According to r²SCAN+rVV10, Eu3(PO4)2 (P-3m1) has a formation energy of -3.08 eV/atom. According to r²SCAN+U, KFeSi2O6 (Fdd2, No. 43) has a density of 2.59 g/cm³. Experiment gives KFeSi2O6 (Fe-leucite, I41/a) a density of 2.695 g/cm³ (X-ray density). At the PBEsol, fully quasi-harmonic level, Cu3Au-type NbIr3 shows a mean linear thermal expansion at 300 K in the full quasi-harmonic approximation by PBEsol of 6.3 10⁻⁶/K. At the PBE0@PBE level, AlBP2 (P-4m2) shows a computed band gap of 1.94 eV. At the HSEsol level, the cesium silver chloride Cs2AgCl4 (P4/mmm, No. 123) shows a magnetic moment of 0.00 μB/atom. According to r2SCAN meta-GGA, ordered Hg0.5Cd0.5CO3 (P2, No. 3) has a density of 5.96 g/cm³, an energy above competing phases of 22 meV/atom and a cohesive energy of 4.62 eV/atom. According to r²SCAN+rVV10, Y3SbTe2Cl2 (Cmmm, No. 65) has an exfoliation energy of 13.2 meV/Å². According to r2SCAN meta-GGA, NaPb2SbS4 (Fmm2, No. 42) has a magnetic moment of 0.00 μB/atom. According to r²SCAN+rVV10, the platinum zirconium selenide PtZrSe4 (P-3m1, No. 164) has a formation energy of -1.00 eV/atom. At the WC level, metallic lithium (Li) (Im-3m, No. 229) (-1.6% equibiaxial strain in (001)) shows a density of states within about 0.2 eV of the Fermi level of 0.481 states/eV per atom, a mean Fermi velocity of 8.381 10⁵ m/s, a Drude plasma energy (mean over directions) of 6.727 eV, a Drude plasma energy (in the basal plane) of 6.742 eV, a Drude plasma energy (along c) of 6.697 eV and a resistivity times mean free path, ρλ (mean over directions) of 9.423 10⁻¹⁶ Ω m². Measurements on unstrained Li (Im-3m) find a plasma energy of 6.4 eV (by fitting optical data) and a plasma energy of 6.4 eV (Drude fit to optical data). At the DFT (PBE) level, Pd2GeSi (Pmn21) shows a volume of 16.0 Å³/atom. According to r2SCAN meta-GGA, CaMg2SbN (P4/mmm) (remark: without LO-TO splitting) has a highest zone-center phonon of 406 cm-1. At the r²SCAN, harmonic level, LiSrH2F (P-3m1) shows a lowest optical phonon at Γ (negative if imaginary) by r2SCAN of 67 cm⁻¹, a highest phonon at Γ without the LO shift by r2SCAN of 1248 cm⁻¹, a lowest phonon among the waves that double the cell (negative if imaginary) by r2SCAN of -40 cm⁻¹, a most imaginary phonon (negative, or 0 if there is none) by r2SCAN of -40 cm⁻¹ and a top of the phonon spectrum by r2SCAN of 1248 cm⁻¹. According to r²SCAN, GaP doped to 10^17.2 cm⁻³ with zinc, grown at 900 °C in 10^−2 bar of hydrogen with the anion chemical potential a fraction 0.3 of the way from the anion-poor to the anion-rich limit, and subsequently annealed at 500 °C has a log10 of the holes per cm³ of 17.16, an acceptor level of 0.0431 eV and a supersaturation of -1.22 eV. According to r2SCAN meta-GGA, the Ba-Hg-Bi compound BaHgBi (P63/mmc, No. 194) has a density of 8.45 g/cm³, a cohesive energy of 2.32 eV/atom and a states at Fermi level of 0.43 per eV per atom. At the DFT (PBE) level, Cs2AgBiBr6 (Fm-3m) (at 1.5 GPa) shows a computed smallest direct gap of 2.338 eV. Measurements on Cs2AgBiBr6 (Fm-3m) find a smallest direct gap of 2.5 eV (film, optical absorption).